Within DFT-r2SCAN, delafossite CuGaO2 (R-3m) is found to have a mean static relative permittivity εs of 9.5, an average polar phonon energy of 72 meV and an average phonon energy of 44 meV. Within DFT-r2SCAN, CrNi6Au (P4/mmm, No. 123) is found to have a DOS at EF of 0.92 per eV per atom. Within DFT-r2SCAN, Rb2Pd3ZrS6 (Fmmm, No. 69) is found to have an electron density-of-states effective mass of 1.2 m₀, an effective density of states in the conduction band at 300 K of 3.3e+19 cm^-3, a gap to the next-higher conduction band of 0.14 eV, an effective mass (holes) of 2.2 m₀, a hole DOS effective mass of 5.6 m₀ and an effective DOS Nv (T = 300 K) of 3.3e+20 cm^-3. Within r2SCAN+D4, Sb8Te9 (R-3m, No. 166) is found to have a r2SCAN BTE 4ph share of heat-carrying phonon scattering at T = 300 K of 12.0 % and a phonon MFP at 50% of cumulative κL at 300 K from the Boltzmann transport equation with r2SCAN of 9.6 nm. Pu3SnC (Pm-3m, No. 221) was studied in DFT-r2SCAN, where its optical absorption per unit volume of a small spherical particle in water between 400 and 700 nm equals 12 μm²/μm³ and its optical absorption per unit volume of a small spherical particle in water between 700 and 1350 nm equals 4.0 μm²/μm³. Sm3Ir(100) (Pnma, No. 62) (2 Sm termination above Ir) was studied in DFT-r2SCAN, where its outward displacement of the outermost Sm atoms relative to the slab centre equals -0.31 Å. zinc-blende beryllium sulphide was studied in r2SCAN, quasi-harmonic to first order, where its r2SCAN-calculated average linear thermal expansivity at T = 300 K equals 6.6 ppm/K, its r²SCAN mean coefficient of linear thermal expansion (CLTE) between 300 and 1000 K equals 8.9 ppm/K, its thermodynamic Gruneisen parameter γth at T = 300 K from the r2SCAN meta-GGA equals 0.91 and its r2SCAN thermal pressure coefficient at 300 K equals 1.88 MPa/K. BaSnSb (P4/nmm, No. 129) was studied in r2SCAN+rVV10, where its Ba-site Vzz equals 8.50 ×10²¹ V/m², its EFG asymmetry (Ba) equals 0.00, its Ba quadrupolar coupling magnitude equals 48.5 MHz, its position of the highest-frequency peak in the barium NQR spectrum equals 24.2 MHz, its Sn-site Vzz equals -22.5 ×10²¹ V/m² and its EFG asymmetry (Sn) equals 0.00. Within DFT-r2SCAN, Sr2IrIn2 (C2/m, No. 12) is found to have a Sr 4d PDOS at EF (states/eV/Sr atom) of 0.37, an Ir 5d PDOS at EF (states/eV/Ir atom) of 0.54, an In 5s PDOS at EF (states/eV/In atom) of 0.040 and an In 5p PDOS at EF (states/eV/In atom) of 0.60. NaAg2InF6 (P2_1/c, No. 14) was studied in r2SCAN + SOC, where its spin splitting of the valence band equals 0.00 meV, its k-linear spin-splitting coefficient of the valence band equals 0.00 eV Å, its CB spin splitting equals 0.00 meV and its spin-splitting parameter α of the conduction band equals 0.00 eV Å. Within r2SCAN+rVV10, tetragonal BiOI (P4/nmm) is found to have a B0 of 37 GPa. Within DFT-r2SCAN, Mg5AgAu6 (Immm, No. 71) is found to have an E_f of -0.53 eV per atom. tetragonal BaHI (001) covered by H-phase Ti2AlN (0001) was studied in r2SCAN+rVV10, where its minimum interfacial distance equals 2.74 Å and its interface dipole equals 1.29 eV. Y2Cu2Zn (Immm) was studied in DFT-r2SCAN, where its occupation n_4d per Y atom equals 2.3, its yttrium 4d band centre (filled states only, Fermi level at zero) equals -1.97 eV, its occupation n_3d per Cu atom equals 9.7, its copper 3d band centre (filled states only, Fermi level at zero) equals -3.41 eV, its occupation n_3d per Zn atom equals 9.9 and its zinc 3d band centre (filled states only, Fermi level at zero) equals -7.18 eV. Cs2CdBr4 (P21/c) was studied in r2SCAN+rVV10, where its first-neighbor distance r(Cd–Br) equals 2.58 Å and its first-neighbor distance r(Cs–Br) equals 3.56 Å. Experimentally, unstrained MoS2 (R3m) has a volume of 17.61 Å³/atom (diffraction). 3R-molybdenum disulphide (R3m, No. 160) (uniaxially strained by +2% along [0001]) was studied in PET-OMat-S+D3(BJ) (machine-learned potential), where its atomic volume equals 17.8 A^3/atom. Within r2SCAN+U, CrTiMoO6 (P4_2nm, No. 102) is found to have a shear modulus μ of 116 GPa, an E-modulus of 299 GPa, a Poisson's ratio σ of 0.29, a ρ_calc of 5.11 g cm⁻³, a bulk modulus (K) of 236 GPa and a universal anisotropy index (5G_V/GR + KV/KR − 6) of 1.3. Within r2SCAN+U, Rb4NaPu3O8 (C2/m, No. 12) is found to have a Na-site Vzz of 1.04 ×10²¹ V/m², an EFG asymmetry (Na) of 0.32, a Na quadrupolar coupling magnitude of 2.62 MHz and a position of the highest-frequency peak in the sodium NQR spectrum of 1.33 MHz. Ba2Ag5Ge3 (P-4m2, No. 115) was studied in DFT-r2SCAN, where its E_f equals -0.25 eV per atom. CaSbAsO6 (P-31c) was studied in DFT-r2SCAN, where its shear modulus μ equals 63.8 GPa, its E-modulus equals 163 GPa, its Poisson's ratio σ equals 0.27, its ρ_calc equals 4.94 g cm⁻³, its bulk modulus (K) equals 107 GPa and its universal anisotropy index (5G_V/GR + KV/KR − 6) equals 1.0. Within DFT-r2SCAN, CaCu4P2 (P4_2/mnm, No. 136) is found to have a plasma frequency along the a axis of 2.5 eV and a plasma energy along the c axis of 4.0 eV. Sc2Mn3Co (C2/m) (double counting: fixed, bands: pbesol, kelvin: 600) was studied in PBEsol+DMFT at 600 K with a fixed double counting, where its proportion of states on the magnetic ions at the poorer edge of the DMFT band gap, defined as 0 if the gap is absent or set by a broad band equals 0.00 %. Within r2SCAN+rVV10, PdC10N2H10Cl4 (C2/m, No. 12) is found to have a hole effective mass at 5° from the c axis of 7.5 m₀. ZrSi2C3 (Imm2) was studied in PET-OMat-S (machine-learned potential), where its lowest q = 0 optical phonon frequency ν_opt (minus sign if imaginary) equals 182.0 cm-1. YCu2ScO2Se2 (P4mm, No. 99) was studied in r2SCAN + SOC (remark: The undoped crystal's own electrons and holes change the coefficient by 10 μV/K or more up to 10¹⁸ per cm³ at 900 K, and the second set's often at heavier doping and lower temperature too. Those values hang on the gap, and on giving electrons and holes the same relaxation time. r2SCAN usually makes a gap too narrow. HSE06 gives these bands a gap of 2.10 eV), where its intrinsic Seebeck coefficient at 600 K with DOS scattering equals -228 uV/K and its intrinsic Seebeck coefficient at 900 K with DOS scattering equals -333 uV/K. ZnInAsSe (R3m, No. 160) was studied in DFT-r2SCAN, where its atomic volume equals 25.8 A^3/atom. Within r2SCAN+rVV10, K4NaCuAs2 (P6_3/mmc, No. 194) is found to have an occupation n_4p per As atom of 4.7 and a centre of gravity of the occupied As 4p states with respect to the top of the valence band of -1.16 eV. Mn2Pt9Bi (P4/mmm, No. 123) was studied in DFT-r2SCAN, where its free-carrier plasma frequency equals 3.69 eV, its rms band velocity at the Fermi level equals 3.61 ×10⁵ m/s, its electrical resistivity times electron MFP equals 14.7 ×10⁻¹⁶ Ω m², its smallest intraband plasma frequency equals 3.08 eV, its maximum plasma energy ħω_p equals 3.96 eV and its resistivity scaling figure of merit ρλ for the best axis equals 13.1 ×10⁻¹⁶ Ω m². orthorhombic Rb2Se3 (010) covered by cubic NaCl (100) was studied in r2SCAN+rVV10, where its interfacial work of separation equals 0.296 J m-2, its minimum interfacial distance equals 3.11 Å and its interface dipole equals 0.847 eV. Within Meep, on r2SCAN, Fe3Co (P4/mmm, No. 123) is found to have a contrast for dense lines and spaces on the mask of 94.0 % and a mask ΔBF between two pitches of 15.8 nm. Within DFT-r2SCAN, HfMnIrGe (F-43m) (on the lattice of TiMnIrGe) is found to have a ⟨dNN⟩ of 2.585 Å and a Hf-site bond length averaged over the 8 nearest neighbours of 2.585 Å. Within r2SCAN+SOC, SrCa3Ir2Ag2N2 (Pmna) is found to have an E_f of -0.61 eV per atom.